Calculated properties

Calculations on Cs2La4Cu4S9 (C2/m) with r2SCAN+rVV10 yield a computed energy band gap of 0.7 eV.

Calculations on electron carriers in tungsten(IV) selenide (P-6m2) with HSE06 + spin-orbit coupling yield a S (900 K, doping 1e+18 cm⁻³) of -718 μV/K, a S (900 K, doping 1e+19 cm⁻³) of -521 μV/K, a S (900 K, doping 1e+20 cm⁻³) of -326 μV/K and a S (900 K, doping 1e+21 cm⁻³) of -153 μV/K.

Calculations on a V_Ga center in alpha′-digallium trisulfide (Cc) (Wyckoff site 4a, (x, y, z) = (0.16, 0.4, 0.49), atomic chemical potentials minimizing the defect formation energy) with r2SCAN with HSE06 band edges (remark: further charges may be stable) yield a formation energy with the Fermi level at midgap of 1.43 eV.

With HSE06 hybrid DFT, we obtain for C11H10ClNO3 (P21) a computed minimum direct band gap of 3.68 eV and a computed SOC-corrected band gap of 3.68 eV.

With r2SCAN+rVV10, we obtain for Ba6SbI3Br2 (C2/m) a Ba 5d partial density of states at the Fermi level per eV per Ba atom of 0.88, a Sb 5s partial density of states at the Fermi level per eV per Sb atom of 0.012, a Sb 5p partial density of states at the Fermi level per eV per Sb atom of 0.083, an I 5p partial density of states at the Fermi level per eV per I atom of 0.045 and a Br 4p partial density of states at the Fermi level per eV per Br atom of 0.034.

Calculations on MnAsO4 (Pnma) with r2SCAN+U yield an absolute value of the nuclear quadrupole coupling constant of arsenic of 14.8 MHz and a highest ν_NQR(As) of 7.56 MHz.

With r2SCAN meta-GGA, we obtain for HfSeH2 (I4mm) an electron effective mass m* of 0.44 mₑ.

With r2SCAN+rVV10, we obtain for a CuAl(001)/tetragonal PbTiO3(100) stack (remark: this method failed a lab check: work of separation) an interface separation energy of 2.09 J/m².

Calculations on Y8AuGe5 (I-4) with r2SCAN meta-GGA yield a number of electrons in occupied 4d states per Y atom of 2.0, an yttrium 4d band centre (filled states only, Fermi level at zero) of -2.07 eV, a number of electrons in occupied 5d states per Au atom of 9.5, a gold 5d band centre (filled states only, Fermi level at zero) of -5.13 eV, a number of electrons in occupied 4s states per Ge atom of 1.4 and a germanium 4s band centre (filled states only, Fermi level at zero) of -8.20 eV.

With r2SCAN+rVV10 with HSE06 band edges, we obtain for F on Te's site in SiAsTe3 (R-3) (in the growth that favours it most) (remark: further charges may be stable) an E_f(q = +1, EF = E_VBM) of 0.79 eV, an E_f(q = 0, EF = E_VBM) of 1.59 eV, an E_f(q = -1, EF = E_VBM) of 1.79 eV and an E_f(q = -3, EF = E_VBM) of 3.08 eV.

Calculations on TiNbPd (P4/nmm) with r2SCAN meta-GGA yield a Ti-site Vzz of -0.38 ×10²¹ V/m², an asymmetry parameter η of the Ti EFG tensor of 0.00, an absolute value of the nuclear quadrupole coupling constant of titanium of 2.24 MHz, a highest ν_NQR(Ti) of 0.480 MHz, a Nb-site Vzz of 5.30 ×10²¹ V/m² and an asymmetry parameter η of the Nb EFG tensor of 0.00.

Calculations on RhSbS (Pca2_1) (at T = 300 K) with r2SCAN meta-GGA yield a frequency at which the normalised accumulated lattice thermal conductivity reaches 50% of 65 cm^-1 and a frequency at which the normalised accumulated lattice thermal conductivity reaches 90% of 126 cm^-1.

Calculations on C54-titanium disilicide with rVV10 yield a mean atomic volume of 14 Å³/atom. Measurements on TiSi2 (Fddd) find a volume of 14.14 Å³/atom (diffraction).

With r2SCAN with HSE06 band edges, we obtain for a Zr_Pr center in Pr2MoB2O9 (P-1) (2i, frac. coords. 0.34 0.29 0.95, growth conditions minimizing the defect's E_form) (remark: further charges may be stable) an E_f(q = +1, EF = E_VBM) of -1.85 eV and an E_f(q = 0, EF = E_VBM) of 1.46 eV.

With DFT (PBEsol), we obtain for SrCuLaSe3 (P2_1/m) a mean atomic volume of 26 Å³/atom.

Calculations on a neutral I vacancy (site 3 of 3) in BaPb2I6 (R-3m) (36-atom cell) with DFT-LDA (remark: doubtful: the moment doesn't fit the electron count, so bands are partly filled on this k-mesh) yield a net spin magnetization integrated over the cell of 0.554 μ_B and a largest on-site spin moment of 0.021 μ_B.

With r2SCAN meta-GGA, we obtain for Y2RuIrGe2 (Pmc2_1) an imaginary dielectric function ε2 (interband only) at 3 eV of 14 and an imaginary dielectric function ε2 (interband only) at 5 eV of 9.5.

Calculations on antifluorite-structured Li2O(111) with an Ir(001) overlayer with r2SCAN+rVV10 yield a metal–substrate distance of 1.98 Å.

Calculations on a HoHg(111) contact on MnPS3(001) with r2SCAN+rVV10 with HSE06 band edges (remark: this method failed a lab check: a barrier's change between two metals on one substrate; 4f levels left out) yield an n-SBH of 0.960 eV and a p-SBH of 2.03 eV.

With r2SCAN meta-GGA, we obtain for Sr3YbRhO6 (R-3c) (at 600 K) a phonon frequency below which 50% of the heat is carried for a grain size of 100 nm of 76 cm^-1 and a phonon frequency below which 90% of the heat is carried for a grain size of 100 nm of 196 cm^-1.

With r2SCAN+rVV10, we obtain for glassy Al0.7Si0.3O0.967N0.455 (remark: a learned potential made the glass) a Cahill-Watson-Pohl minimum thermal conductivity at room temperature of 1.5 W/mK, a κ_min (Cahill-Pohl, high-T limit) of 2.0 W/mK, a longitudinal acoustic (LA) sound velocity vLA of 8.49 km s⁻¹ and a S-wave velocity of 4.73 km s⁻¹.

Calculations on marcasite-type RuAs2 (Pnnm) (permittivity: HSE06) with an optimally tuned hybrid (PBE-based, from HSE06's permittivity, with a spin-orbit correction) yield a computed optimally tuned hybrid-functional separation between the lowest direct gap and the fundamental gap of 0.45 eV.

With r2SCAN meta-GGA, we obtain for Sm3Mn4Sn4 (Immm) a Mn-site Vzz of -2.92 ×10²¹ V/m², an asymmetry parameter η of the Mn EFG tensor of 0.30, an absolute value of the nuclear quadrupole coupling constant of manganese of 23.3 MHz and a highest ν_NQR(Mn) of 6.87 MHz.

Calculations on Ba2RhZn3Sn4 (P-4m2) with r2SCAN meta-GGA yield a reflectance (λ = 450 nm) of 47 %, a reflectance (λ = 550 nm) of 58 %, a reflectance (λ = 633 nm) of 59 % and a reflectance (λ = 650 nm) of 58 %.

With HLE17, we obtain for MgLa2MnO6 (R-3) a largest on-site spin moment of 2.954 μ_B.

With r2SCAN meta-GGA, we obtain for ScCuGe (P-62m) a highest phonon frequency ω_max of 295 cm^-1, an average phonon frequency ⟨ω⟩ of 178 cm^-1, a θD (from mean phonon frequency) of 342 K, a maximum phonon gap of 0 cm^-1, a ZPE of 33.1 meV/atom and a specific heat cv at 298 K of 0.386 J/g·K.

Calculations on CeGaSn2Cl8 (P-1) with r2SCAN+U yield a distance between the nearest tin and chlorine atoms of 2.54 Å, a distance between the nearest cerium and chlorine atoms of 2.77 Å and a distance between the nearest gallium and chlorine atoms of 2.96 Å.

With r2SCAN+U, we obtain for SrCo2(PO4)2·2H2O (C2/m) a mean atomic volume of 10 Å³/atom.

Calculations on Y vacancy in Rb2TbYO4 (P-3m1) (in the growth that favours it most) with r2SCAN with HSE06 band edges yield an E_f(q = +3, EF = E_VBM) of 3.62 eV, an E_f(q = +1, EF = E_VBM) of 4.21 eV, an E_f(q = -2, EF = E_VBM) of 7.65 eV and an E_f(q = -3, EF = E_VBM) of 10.11 eV.

Calculations on 1T-chromium diselenide with r2SCAN+rVV10 yield a small-sphere absorption in water over the 400–700 nm range of 15 μm²/μm³ and a small-sphere absorption in water over the 700–1350 nm range of 12 μm²/μm³.

With r2SCAN with HSE06 band edges, we obtain for an Al_Zn center in Zn5TeSe4 (I-4m2) (4e (0, 0, 0.4), under optimal growth conditions for forming this defect) a formation energy with the Fermi level at midgap of -0.14 eV.

With r2SCAN meta-GGA, we obtain for ReSi2O3(PO4)3 (P-1) a mean Bader atomic volume of rhenium of 9.1 Å^3, a mean Bader atomic volume of silicon of 2.6 Å^3, a mean Bader atomic volume of phosphorus of 2.6 Å^3 and a mean Bader atomic volume of oxygen of 15.3 Å^3.